DFT results

At the r2SCAN+rVV10 level, orthorhombic K₃Be₄(P₃O₁₀)(PO₄)₂ (space group P2₁2₁2) shows a calculated Eg (direct) of 5.52 eV.
At the r²SCAN level, B2 TiRu (space group Pm-3m) shows a V/N of 14.5 Å³/atom. In experiments on it, the volume is 14.47 Å³/atom (diffraction).
At the GGA-PBE level, orthorhombic Cu₃Sn (space group Pmmn) (biaxial ε∥ = +0.8%, (001) plane) shows a DOS near EF (about ±0.2 eV) of 0.274 states/eV per atom, an elastic strain energy of 0.527 meV per atom and an average in-plane stress (tensile positive) of 0.681 GPa.
According to DFT-LDA, trigonal ZnSiN₂ (space group P3m1) has a mh* (harmonic average over directions) of 0.684 m₀, a Voigt–Reuss–Hill shear modulus of 100.9 GPa, an aggregate Young's modulus Y (VRH) of 258.1 GPa, an elastic tensor component C11 of 335.3 GPa and an elastic tensor component C12 of 128.8 GPa.
At the HSE level, orthorhombic Li₃ZnInSi₂ (space group I2₁2₁2₁) shows a calculated Eg (direct) of 0.40 eV.
According to r²SCAN, Co4Ni (space group R-3m) has a V/N of 11.0 Å³/atom.
According to GGA-PBE, rock-salt ScAs has a V/N of 20.7 Å³/atom. Experimentally, it has a volume of 20.39 Å³/atom (diffraction).
According to r2SCAN+U, triclinic Ag₃Fe₂O₅ (space group P1̄) has a highest magnetic moment on any atom of 3.99 Bohr magnetons, a saturation magnetic polarisation Js of 0.00 T and an E(lowest non-FM order) − E(FM) of -18 meV per magnetic atom.
At the r2SCAN+rVV10 level, Cu2OCl2 (space group Fddd) shows a shear modulus G of 16 GPa and an elastic modulus (E) of 42 GPa.
According to r²SCAN, orthorhombic K₂CrIr₃P₄ (space group C222) has a V/N of 20.4 Å³/atom.
According to r2SCAN+rVV10, scheelite-type LiHoF₄ has a K0 of 95 GPa.
According to isotropic Eliashberg theory in PBEsol, cubic perovskite BaNbO₃ has a Tc (isotropic Migdal–Eliashberg) of 0.0 K.